{"compound": "Zr2Co12P7", "space_group": "P-6", "method": "r2SCAN", "largest atomic moment [μB]": 1.26, "magnetisation [T]": 0.36, "size of the spin polarisation at Fermi level [%]": 31, "lead of parallel spins over the best other order [meV per magnetic atom]": 29}
{"compound": "ScHf2Ge4VSe12", "space_group": "C2", "method": "r²SCAN+rVV10", "largest atomic moment [μB]": 1.84, "magnetisation [T]": 0.00, "size of the spin polarisation at Fermi level [%]": 0.00, "lead of parallel spins over the best other order [meV per magnetic atom]": -44.4}
{"compound": "Bi16O25", "space_group": "No. 121", "method": "r2SCAN", "largest atomic moment [μB]": 0.52, "magnetisation [T]": 0.03, "lead of parallel spins over the best other order [meV per magnetic atom]": 4}
{"compound": "CrFe3As3", "space_group": "No. 11", "method": "r²SCAN+rVV10", "remark": "the magnetic order is undecided", "largest atomic moment [μB]": 2.96, "magnetisation [T]": 0.00, "size of the spin polarisation at Fermi level [%]": 0.00, "lead of parallel spins over the best other order [meV per magnetic atom]": -18}
{"compound": "BiRu2O5", "space_group": "Pnma", "method": "r²SCAN+rVV10", "largest atomic moment [μB]": 0.74, "magnetisation [T]": 0.00, "size of the spin polarisation at Fermi level [%]": 0.00, "lead of parallel spins over the best other order [meV per magnetic atom]": -44}
{"compound": "Na2Ti2NbTe5", "space_group": "No. 25", "method": "r2SCAN", "largest atomic moment [μB]": 1.15, "lead of parallel spins over the best other order [meV per magnetic atom]": -14}
{"compound": "V2AgAl", "space_group": "P4/nmm", "method": "r2SCAN", "largest atomic moment [μB]": 2.05}
{"compound": "Ti3Pb", "space_group": "P63/mmc", "method": "r2SCAN", "largest atomic moment [μB]": 1.07, "magnetisation [T]": 0.00, "size of the spin polarisation at Fermi level [%]": 0.00, "lead of parallel spins over the best other order [meV per magnetic atom]": -40}
{"compound": "CrNi6Ga", "space_group": "No. 123", "method": "r2SCAN", "largest atomic moment [μB]": 2.31, "magnetisation [T]": 0.18, "size of the spin polarisation at Fermi level [%]": 79, "lead of parallel spins over the best other order [meV per magnetic atom]": 10}
{"compound": "Y10Pt5Bi", "space_group": "P4/nbm", "method": "r2SCAN", "remark": "the magnetic order is undecided", "largest atomic moment [μB]": 0.06, "magnetisation [T]": 0.03, "size of the spin polarisation at Fermi level [%]": 1}
{"compound": "Fe2CoB3", "space_group": "P-1", "method": "r2SCAN", "largest atomic moment [μB]": 2.02, "magnetisation [T]": 1.09, "size of the spin polarisation at Fermi level [%]": 47, "lead of parallel spins over the best other order [meV per magnetic atom]": 12}
{"compound": "Y6In2O", "space_group": "No. 225", "method": "r2SCAN", "remark": "the magnetic order is undecided", "largest atomic moment [μB]": 0.18, "magnetisation [T]": 0.18, "size of the spin polarisation at Fermi level [%]": 62, "lead of parallel spins over the best other order [meV per magnetic atom]": 1}
{"compound": "calcite-type FeBO3", "space_group": "No. 167", "method": "r²SCAN+U", "largest atomic moment [μB]": 4.05, "magnetisation [T]": 0.00, "lead of parallel spins over the best other order [meV per magnetic atom]": -111, "observed": "ordered moment = 4.7 μB (for Fe, at 77 K), saturation magnetisation = 0.011 T (calcite type, 300 K, weak ferromagnetic moment)"}
{"compound": "hexagonal Sc3In", "method": "r2SCAN", "largest atomic moment [μB]": 0.46, "magnetisation [T]": 0.24, "size of the spin polarisation at Fermi level [%]": 80, "lead of parallel spins over the best other order [meV per magnetic atom]": 12, "observed": "ordered moment = 0.066 μB (for Sc, magnetisation), saturation moment per atom = 0.045 μB (hexagonal)"}
{"compound": "YMg3Zr4", "space_group": "No. 99", "method": "r2SCAN", "remark": "the magnetic order is undecided", "largest atomic moment [μB]": 0.29, "magnetisation [T]": 0.11, "size of the spin polarisation at Fermi level [%]": 10, "lead of parallel spins over the best other order [meV per magnetic atom]": -0.1}
{"compound": "Mn2O(SO4)", "space_group": "No. 141", "method": "r²SCAN+U", "largest atomic moment [μB]": 4.15, "magnetisation [T]": 0.00, "lead of parallel spins over the best other order [meV per magnetic atom]": -64}
{"compound": "Y3Co", "space_group": "No. 62", "method": "r2SCAN", "largest atomic moment [μB]": 0.99, "magnetisation [T]": 0.00, "size of the spin polarisation at Fermi level [%]": 0.00, "lead of parallel spins over the best other order [meV per magnetic atom]": -19}
{"compound": "Ag5Cd3MnAlGe2Te6Se6", "space_group": "No. 1", "method": "r²SCAN+rVV10", "remark": "the magnetic order is undecided", "largest atomic moment [μB]": 4.26, "magnetisation [T]": 0.09, "lead of parallel spins over the best other order [meV per magnetic atom]": -6}
{"compound": "KFeCrV2O8(OH)", "space_group": "No. 11", "method": "r2SCAN", "largest atomic moment [μB]": 3.79, "magnetisation [T]": 0.00, "lead of parallel spins over the best other order [meV per magnetic atom]": -26.1}
{"compound": "CuNiMnO4", "space_group": "No. 91", "method": "r²SCAN+U", "largest atomic moment [μB]": 2.66, "magnetisation [T]": 0.66, "lead of parallel spins over the best other order [meV per magnetic atom]": 4}
{"compound": "Li2Ni2H3", "space_group": "No. 65", "method": "r2SCAN", "largest atomic moment [μB]": 0.38, "magnetisation [T]": 0.00, "size of the spin polarisation at Fermi level [%]": 0.00, "lead of parallel spins over the best other order [meV per magnetic atom]": -9.3}
{"compound": "La4NiTi2N7", "space_group": "No. 71", "method": "r2SCAN", "remark": "the magnetic order is undecided", "largest atomic moment [μB]": 0.32, "magnetisation [T]": 0.00, "size of the spin polarisation at Fermi level [%]": 0.00, "lead of parallel spins over the best other order [meV per magnetic atom]": -3}
{"compound": "Cu3Ti2Ta2O12", "space_group": "No. 12", "method": "r²SCAN+U", "largest atomic moment [μB]": 0.70, "magnetisation [T]": 0.00, "lead of parallel spins over the best other order [meV per magnetic atom]": -4}
{"compound": "Hf2Ti3Fe6Co2Sn3", "space_group": "R-3m", "method": "r2SCAN", "largest atomic moment [μB]": 1.93, "magnetisation [T]": 0.00, "size of the spin polarisation at Fermi level [%]": 0.00, "lead of parallel spins over the best other order [meV per magnetic atom]": -14}
{"compound": "YMnAl4", "space_group": "F-43m", "method": "r2SCAN", "largest atomic moment [μB]": 4.09, "magnetisation [T]": 0.00, "size of the spin polarisation at Fermi level [%]": 0.00, "lead of parallel spins over the best other order [meV per magnetic atom]": -139}
{"compound": "TiVO2", "space_group": "R-3m", "method": "r2SCAN", "largest atomic moment [μB]": 0.65, "magnetisation [T]": 0.02, "size of the spin polarisation at Fermi level [%]": 7, "lead of parallel spins over the best other order [meV per magnetic atom]": -10}
{"compound": "Y2Mn2O7", "space_group": "Fd-3m", "method": "r2SCAN", "largest atomic moment [μB]": 2.58, "magnetisation [T]": 0.58, "lead of parallel spins over the best other order [meV per magnetic atom]": 1, "observed": "saturation moment per atom = 0.4818 μB (powder, 5 K, magnetization versus field)"}
{"compound": "WFeB", "space_group": "No. 62", "method": "r2SCAN", "largest atomic moment [μB]": 2.00, "magnetisation [T]": 0.00, "size of the spin polarisation at Fermi level [%]": 0.00, "lead of parallel spins over the best other order [meV per magnetic atom]": -65, "observed": "ordered moment = 0.8 μB (for Fe, 8 K, neutron powder diffraction)"}
{"compound": "Mn4FeGa", "space_group": "No. 12", "method": "r²SCAN+rVV10", "largest atomic moment [μB]": 3.37, "magnetisation [T]": 0.00, "size of the spin polarisation at Fermi level [%]": 0.00, "lead of parallel spins over the best other order [meV per magnetic atom]": -182}
{"compound": "BeTi2O3", "space_group": "P-62m", "method": "r²SCAN+U", "remark": "the magnetic order is undecided", "largest atomic moment [μB]": 1.10, "magnetisation [T]": 0.00}
{"compound": "SrCu3O4", "space_group": "No. 223", "method": "r2SCAN", "largest atomic moment [μB]": 0.51, "magnetisation [T]": 0.00, "lead of parallel spins over the best other order [meV per magnetic atom]": -50}
{"compound": "Ta2Co6B", "space_group": "No. 225", "method": "r2SCAN", "remark": "the magnetic order is undecided", "largest atomic moment [μB]": 0.59, "magnetisation [T]": 0.00, "size of the spin polarisation at Fermi level [%]": 0.00, "lead of parallel spins over the best other order [meV per magnetic atom]": -3}